Calculated properties

crystal; space group; system; observed; functional; remark; result
ZrNbCr4; F-43m; -; -; MACE-MPA-0 (machine-learned potential); -; wavenumber of the lowest-lying optical phonon at the Brillouin zone centre (negative if imaginary) 159.5 cm⁻¹
Ag2AuGaF6; C2/m; -; -; PET-MAD-S 1.6 (machine-learned potential); -; B0 57 GPa
Zr₄CrMn₃; No. 123; -; -; PBEsol; doubtful; net spin moment 0.21 μB/atom
LaAgO₃; No. 57; -; -; r2SCAN; -; mean longitudinal optical phonon energy 46 meV
Pd₆Cu₅Ge; No. 71; -; -; r2SCAN; -; average volume per atom 13.4 Å³/atom
tetragonal CaWO₄; -; substitutional Se on the W site (Se_W), 25% Se; -; DD-RSH-CAM+SOC; -; "calculated largest gap near EF 7.713 eV; calculated occupied-unoccupied gap 7.713 eV"
Mn5PtAs2; P4/nmm; -; -; r2SCAN+rVV10; -; "D_calc 8.35 g/cm3; signed distance to the hull of all other phases (positive above) 13 meV atom⁻¹; cohesion energy 4.15 eV per atom; electronic DOS g(EF) 0.33 per eV per atom"
VAu₂; No. 63; -; volume = 15.93 Å³/atom (diffraction); r2SCAN; doubtful; average volume per atom 16.7 Å³/atom
Na₂YBiTe₃Se; No. 6; +2% biaxial strain in the (010) plane; -; AK13; -; "relative permittivity εr (electronic contribution, averaged over directions) 6.803; orientationally averaged refractive index in the long-wavelength limit 2.608"
MnAlF5; Immm; +0.8% biaxial strain in the (100) plane; -; mTASK; -; net spin moment 0.71 μB/atom
CsPaCl₅; No. 15; -; -; HSE06; -; calculated E_gap 3.29 eV
Sc3AuC2; P63/mmc; -; -; r2SCAN; -; "distance to the convex hull 8 meV atom⁻¹; cohesion energy 5.81 eV per atom; D_calc 6.31 g/cm3; energy of formation including the spin-orbit interaction -0.673 eV per atom"
a-Al₄₂.₈₆O₄₂.₈₆N₁₄.₂₉; -; -; -; r2SCAN+rVV10; a learned potential made the glass; "high-frequency dielectric constant ε∞ 3.20; ε(0) 9.18"
Zn (0001) [P6₃/mmc] deposited on Na₂S (111) [Fm3̄m]; -; -; -; r2SCAN+rVV10 with HSE06 band edges; this method failed a lab check: a barrier's change between two metals on one substrate; "n-type Schottky barrier height 0.716 eV; p-type Schottky barrier height 2.87 eV"
MgGa₂TeS₆; No. 15; -; -; r2SCAN; -; "Mg-site Vzz -0.80 ×10²¹ V/m²; (Vxx − Vyy)/Vzz at the Mg site 0.25; absolute value of the nuclear quadrupole coupling constant of magnesium 3.83 MHz; position of the highest-frequency peak in the magnesium NQR spectrum 1.14 MHz; Ga-site Vzz 5.63 ×10²¹ V/m²; (Vxx − Vyy)/Vzz at the Ga site 0.32"
B3 MgS; -; -; a = 5.62 Å (zincblende); PBE+D3; -; length of lattice vector a 5.627 Å